Computed values

Formula, Space group, Method, Result, lab value
ScOBr (scandium oxide bromide), Pmmn, rev-vdW-DF2, net magnetic moment μ 0.00 μ_B/atom, -
SbSeBr (antimony selenide bromide), Pnma, r2SCAN, electron density-of-states effective mass 1.01 m_e; minimum directional electron effective mass 0.24 m_e; m*e along the heaviest axis 0.60 m_e; energy separation to the next conduction band at the CBM 0.43 eV; valence-band DOS effective mass 1.32 m_e; minimum eigenvalue of the hole effective-mass tensor 0.62 m_e, -
BeWO₄ (beryllium tungstate), F4̄3m, r2SCAN, Debye temperature derived from elastic moduli 357.8 K, -
WN (tungsten mononitride), P6₃/mmc, vdW-DF, average volume per atom 10.8 Å³/atom, WN (P-6m2): volume = 10.23 Å³/atom (diffraction)